Calculated properties

- GaAgOS (P21/c, monoclinic): HSE06 electronic dielectric constant 4.94, RI 2.22, birefringence Δn 0.183, below-bandgap Fresnel reflectance 0.144, electronic polarisability 9.94 Å³ per formula unit
- In3Ir2RhZr3 (P-62m, hexagonal): r²SCAN V/N 18.8 Å^3/atom
- Ni9V2Ge (P4/mmm, tetragonal): r²SCAN+rVV10 electronic DOS in a window of about ±0.4 eV centered on the Fermi energy 0.856 states/eV per atom, electron spin polarization in an energy window around EF 39.62 %, largest local magnetic moment (spin contribution) 0.661 μB
- LaCaTeSe (P4/mmm, tetragonal), 1/1 superlattice: r²SCAN+SOC electronic DOS in a window of about ±0.4 eV centered on the Fermi energy 0.380 states/eV per atom
- InLaBa3S6 (R-3c, rhombohedral): r²SCAN+rVV10 dE_g/dP 56.0 meV/GPa, calculated change in band gap per unit volumetric strain -2.95 eV, calculated direct-gap volume deformation potential aV -2.85 eV, bulk modulus of elasticity 52.7 GPa
- W24N47Cl (P1, triclinic): r²SCAN total magnetic moment per atom 0.00 Bohr magnetons per atom
- Pd5Hf (C2/m, monoclinic): r²SCAN calculated Eg (with SOC) 0.00 eV
- PdIr2Si2 (P4/mbm, tetragonal), (100) surface, thickness t = 7.0 Å: HSE06 (remark: doubtful: it includes the strain energy of another functional's geometry) γ_surf 2.26 J m⁻²
- SnTiMg2O6 (R3, rhombohedral), at a temperature of 300 K: r²SCAN 50% quantile of the κL-weighted phonon frequency distribution for a 100 nm grain size 104 cm^-1, 90% quantile of the κL-weighted phonon frequency distribution for a 100 nm grain size 303 cm^-1
- KTlCl2 (Fm-3m), (110) surface, 5.3 Å film: HSE06 surface electron affinity χ 1.36 eV
- TaPb2ScO6 (P4/mmm, tetragonal), under 16 GPa pressure: PBEsol (remark: doubtful) hole eff. mass (directional harmonic avg.) 0.427 m0
- RbLiLaBr5 (C2/c): r²SCAN+rVV10 shifted to the HSE06 gap direct absorption edge (α = 1 μm⁻¹) 5.42 eV, calculated offset of the absorption onset above the band gap 0.06 eV, direct absorption edge (α = 10 μm⁻¹) 5.54 eV, direct contribution to the absorption coefficient at 589 nm 0.00 per μm, maximum theoretical PV efficiency for a 0.5-micrometer-thick absorber (direct absorption only) 0.0 %
- 3R-TaSe2 (R3m, rhombohedral), under 6 GPa pressure: rVV10 V/N 20.7 Å^3/atom [experimental value: TaSe2 (P63/mmc) at ambient pressure: volume = 21.58 Å³/atom (diffraction)]
- NbWB2 (Amm2): r²SCAN interband part of Im ε(ω) at a photon energy of 3 eV 15, interband part of Im ε(ω) at a photon energy of 5 eV 15
- K2MnF5·H2O (P21/m, monoclinic): r²SCAN+U K/G 1.86, longitudinal wave velocity 3.57 km s⁻¹, shear wave velocity 2.00 km s⁻¹, average speed of sound 2.23 km s⁻¹, characteristic Debye temperature Θ 279 K, κL,min 0.75 W/m-K
- MoSe6ICl6 (P-1): r²SCAN+U+rVV10 μ_Mo 0.90 μB